First-principles data

## zinc-blende ZnS (F-43m)
HSE06+D3 results
Debye temperature: 358 K
lab value: Debye temperature 315 K (cubic, 300 K)

## La2MnPt4Ga3 (P-4m2)
r²SCAN results
remark: metallic, and in good metals electrons carry most of the heat
Debye temperature: 151 K
minimum lattice thermal conductivity: 0.45 W/(m K)

## rock-salt VO (Fm-3m)
r2SCANh results
Debye temperature: 671 K
lab value: Debye temperature 614 K

## In3Ru (P42/mnm)
HSEsol results
Debye temperature: 318 K
lab value: Debye temperature 258 K (single crystal, calorimetric, specific heat)